Computed values

Cu6TaNbSe8 (F-43m), interstitial H by r2SCAN with HSE06 band edges -> number of unpaired electrons in the +1 charge state 0.00, number of unpaired electrons in the 0 charge state 1, number of unpaired electrons in the -1 charge state 0.00
MgYAu2 (P63/mmc, hexagonal), Pb_Mg center, 1/8 substitution by r2SCAN+SOC -> substitution energy 0.7 eV
TiPdGe on 6H-SiC(0001) by r2SCAN with HSE06 band edges (remark: this method failed its lab check) -> n-type Schottky barrier height 0.85 eV, p-type Schottky barrier height 2.06 eV
BiCrO4Cl (C2/m, monoclinic) by r2SCAN -> E above hull 0.0 meV atom⁻¹, crystal binding energy relative to isolated atoms 4.22 eV per atom, ρ 4.98 g/cm^3, spin-orbit-corrected formation energy per atom -1.514 eV per atom
Mn2VGe (Fm-3m) by r2SCAN -> CIELAB lightness L* 78, a* 2, b* coordinate in CIELAB colour space 2, CIELAB chroma C* 3
Ti3ReRh2 (P4/mmm, tetragonal) by r2SCAN -> unscreened free-carrier plasma energy ħω_p 4.30 eV, minimum unscreened plasma energy over polarizations 3.28 eV, energy of the lowest plasmon mode 12.23 eV, solar absorptance α_s (opaque) 43 %, VLT (10 nm film) 15 %, hyperbolic spectral bandwidth Δ(ħω) 0.00 eV
magnesium tantalate (P42/mnm, tetragonal) by LDA -> calculated direct band gap 2.888 eV [observed: optical gap = 4.28 eV (at an unstated temperature, from the absorption edge in transmission, on a single crystal)]
ferroelectric orthorhombic zirconium dioxide by r2SCAN -> elastic stiffness constant C11 357 GPa, elastic stiffness constant C12 137 GPa, elastic stiffness constant C13 104 GPa, elastic stiffness constant C22 389 GPa, elastic stiffness constant C23 127 GPa, elastic stiffness constant C33 381 GPa
Hf3GeO8 (I-42m), Hf vacancy, site 2a at 0 0 0 by r2SCAN with HSE06 band edges (remark: further charges may be stable) -> spectral width of the emission at T = 300 K (e⁻ capture, initial q = -3) 0.75 eV
CaFe2AsN (Cmcm, orthorhombic) by r2SCAN -> elastic stiffness constant C11 171 GPa, elastic stiffness constant C12 64.8 GPa, elastic stiffness constant C13 65.0 GPa, elastic stiffness constant C22 234 GPa, elastic stiffness constant C23 55.2 GPa, elastic stiffness constant C33 189 GPa
CaIrGaSn (Cmc21, orthorhombic), P = 1.5 GPa by PBEsol -> cell volume per atom 20 Å3/atom
PdSe (P42/mmc), at 3 GPa by vdW-DF2 -> density of states within about 0.2 eV of the Fermi energy 0.533 states/eV per atom, average Fermi velocity 2.303 10⁵ m/s
NaTa(BO3)2 (R-3, rhombohedral) by r2SCAN -> electron density-of-states effective mass 1.5 m_0, effective density of states in the conduction band at 300 K 4.8e+19 per cm³, energy separation to the next conduction band 0.37 eV, hole eff. mass 2.3 m_0, effective hole mass for density of states calculations 8.9 m_0, effective DOS N_v (T = 300 K) 6.7e+20 per cm³
a-Si12As17Sb27Se44 (at.%) by r2SCAN+rVV10 (remark: a learned potential made the glass) -> mean Born effective charge of arsenic -0.23 e, mean Born effective charge of antimony 1.74 e, mean Born effective charge of selenium -1.67 e, mean Born effective charge of silicon 2.40 e
ordered SnSe1.5S0.5 (Pm, monoclinic), T/K = 600 by r2SCAN+rVV10 -> frequency below which phonons contribute 50% of κ_L 48 cm-1, frequency below which phonons contribute 90% of κ_L 104 cm-1
Li2ZnSnS4 (Pc), holes by HSE06 + SOC -> largest ratio of power factor to scattering time at 300 K 10 ×10¹⁰ W/(m K² s), largest ratio of power factor to scattering time at 600 K 26 ×10¹⁰ W/(m K² s), largest ratio of power factor to scattering time at 900 K 37 ×10¹⁰ W/(m K² s)